Experimental results

Experiments find that AlH9C3O9 (R-3, hexagonal axes, Z = 6, 150 K, diffraction) has a volume of the unit cell of 1341 Å³. Experiments find that KC3O4N3 (C2/m, Z = 4, 93 K, diffraction) has a volume of the unit cell of 539.7 Å³. Experiment gives BaZrO3 (Pm-3m, Z = 1, polycrystal, X-ray diffraction) a volume of the unit cell of 73.72 Å³. Experiments find that Na2Te (Fm-3m, 12 atoms per cell, diffraction) has a volume of the unit cell of 391.3 Å³. Experiments find that H2O2 (P41212, Z = 4, single crystal, 110 K, neutron diffraction) has a volume of the unit cell of 125.6 Å³. Experiments find that Nb3Ge (A15, Pm-3n, 8 atoms per cell, prepared from the melt, probably Ge-deficient) has a volume of the unit cell of 138.2 Å³. Experiment gives LuCo4B4 (P42/nmc, Z = 2, 298 K) a volume of the unit cell of 173.5 Å³. Experiment gives PrPtSn (P-62m, 9 atoms per cell, Guinier X-ray powder diffraction) a volume of the unit cell of 203.7 Å³.